Simulation summary

| compound | symmetry | system | experiment | method | remark | result |
|---|---|---|---|---|---|---|
| Cl1 N1 Zn2 | I-42d, No. 122 | - | - | the Wannier-Mott model (on r²SCAN's masses and permittivity) | - | exciton Bohr radius (Wannier-Mott model) 13.9 angstrom; exciton binding energy E_b (Wannier–Mott model) 0.113 eV |
| Al1 Ba2 Bi1 O6 | Fm-3m, No. 225 | temperature: 300 | - | Boltzmann equation in PET-MAD, on a structure that the potential relaxed and DFT didn't | - | fractional contribution of the wave-like channel to κ_ph at T = 300 K from the BTE using a machine-learning potential (MLP) 8 %; MLIP-BTE ratio of four-phonon to total scattering for heat-conducting modes at T = 300 K 6 %; thermal-conductivity-weighted median phonon mean free path at 300 K from the BTE with a machine-learning interatomic potential 19.6 nm |
| Ca3 Mg1 Nb2 O9 | P3c1, No. 158 | - | - | DFT-HSE06 | - | computed E_g^dir 5.08 eV |
| Be1 Hf1 O3 | Pnma, No. 62 | - | - | DFT-HSE06 | - | total magnetic moment per atom 0.00 Bohr magnetons per atom |
| Cd2GeO4 | Fd-3m | - | Cd2GeO4 (olivine, Pnma): density = 6.4 g/cm³ (direct density measurement) | r²SCAN+U | - | theoretical density 6.85 g/cm3 |
| ZrMoGe | I4/mmm | - | - | DFT-r2SCAN | - | E_form -0.61 eV per atom |
| Cs2 Te3 Zr1 | C2/m, No. 12 | - | - | DFT-PBE | - | theoretical density 3.96 g/cm3; energy above the lowest-energy combination of other phases 44 meV atom⁻¹; cohesive energy of the solid 3.51 eV per atom |
| Li4Ca2O(BO3)2 | C2/m | - | - | DFT-r2SCAN | - | E_form -2.68 eV per atom |
| H4 Li1 Ni3 | Pm-3m, No. 221 | - | - | DFT-PBE | - | E_form -0.16 eV per atom |
| LuOI | P4/nmm | - | volume = 22.80 Å³/atom (293 K, diffraction) | DFT-HSE06 | - | volume 24.9 A^3/atom |
| Fe1 Mg1 S2 | P4/mmm, No. 123 | - | - | DFT-r2SCAN | - | volume 16.7 A^3/atom |
| LaMn3Cr4O12 | Im-3 | - | - | PBEsol+DMFT at 600 K | - | percentage of magnetic-ion-derived states at the poorer edge of the DMFT gap E_g, reported as 0 if E_g is zero or set by a wide band 46 %; average long-lived magnetic moment of the Mn atoms from DMFT 3.9 μ_B |
| Ba1 Ge1 Hg1 Ru1 | P4/nmm, No. 129 | - | - | DFT-PBEsol | - | E_form -0.42 eV per atom |
| BaAlGe | P-6m2 | - | - | DFT-PBEsol | - | volume 27.5 A^3/atom |
| Co1 Ru2 Sn1 | Fm-3m, No. 225 | - | - | DFT-r2SCAN | - | total magnetic moment per atom 0.99 Bohr magnetons per atom |
| Au1 Ir1 | Pm-3m, No. 221 | - | - | DFT-PBEsol | without LO-TO splitting | highest optical phonon frequency at Γ 179 cm⁻¹ |
| Cs2PdP2 | Cmcm | - | - | r²SCAN+rVV10 | - | E_form -0.41 eV per atom |
| cubic Na₃SbSe₄ | - | - | - | DFT-PBEsol | - | minimum optical phonon frequency ω_min at the Γ point (imaginary modes negative) 59.80 cm⁻¹ |
| Li1 Nb2 Se4 | P-3m1, No. 164 | - | - | DFT-r2SCAN | - | theoretical density 5.88 g/cm3; energy above the lowest-energy combination of other phases 20 meV atom⁻¹; cohesive energy of the solid 4.63 eV per atom; total DOS at the Fermi energy 0.46 per eV per atom |
| Lu1 Os1 Re2 Si2 | Amm2, No. 38 | - | - | DFT-PBEsol | - | theoretical density 13.75 g/cm3; total DOS at the Fermi energy 0.44 per eV per atom |
| ZnSe | P63/mmc | - | ZnSe (F-43m): band gap = 2.7 eV (p-type) | PW91 | - | computed E_gap 0.00 eV |
| Cd1 Na1 Rb1 Te2 | I-4m2, No. 119 | - | - | PBEsol, Reuss's bound at 300 K | - | Reuss lower bound on the bulk modulus at T = 300 K from GGA-PBEsol 15.4 GPa |
| Li1 N1 Si1 | P6₃mc, No. 186 | - | - | r²SCAN+rVV10 | - | volume 10.7 A^3/atom |
| Al1 Ga1 Sb2 | R-3m, No. 166 | - | - | PET-OMAD-S (machine-learned potential) | - | Hill shear modulus 18.98 GPa; polycrystalline Young's modulus (Hill) 51.51 GPa; stiffness matrix element C11 85.35 GPa; stiffness matrix element C12 38.86 GPa; stiffness matrix element C13 55.16 GPa; stiffness matrix element C33 71.16 GPa |
| C1 Mg1 Pb1 Se1 | R3m, No. 160 | - | - | vdW-DF-C09 | doubtful: it includes the strain energy of another functional's geometry | E_form 0.58 eV per atom |
| K2 O6 Te1 Ti1 | Fm-3m, No. 225 | - | - | DFT-r2SCAN | - | m_e* 0.45 m0 |
| B1 Cl2 Hf2 | P6₃/mmc, No. 194 | - | - | r²SCAN+rVV10 | - | total magnetic moment per atom 0.00 Bohr magnetons per atom |
| S4 Ta3 Te2 | - | 2D form | - | DFT (LDA) | doubtful: it includes the strain energy of another functional's geometry | ΔE_mix vs. isostructural 2D TaS₂ and 2D TaTe₂ 8.94 meV atom⁻¹ |
| Ga2 Se1 Te1 | R3m, No. 160 | 2D form, 2 layers | - | PBEsol+D3 | - | cleaving energy 0.40 J m⁻² |
| Ga3 In1 S1 Se3 | P3m1, No. 156 | In-site Sn, 1 in 4 | - | DFT (LDA) | doubtful: it includes the strain energy of another functional's geometry | ΔE_sub 1.14 eV |
| AlB2-type YB2 | P6/mmm | +2% uniaxial strain along [11-20], other dimensions held | - | MACE-MPA-0 (machine-learned potential) | - | minimum optical phonon frequency ω_min at the Γ point (imaginary modes negative) 314.2 cm⁻¹ |
| Ga1 S1 | R-3m, No. 166 | 2D form, 1 layer | - | PBE+D3(BJ) | - | cleaving energy 0.30 J m⁻² |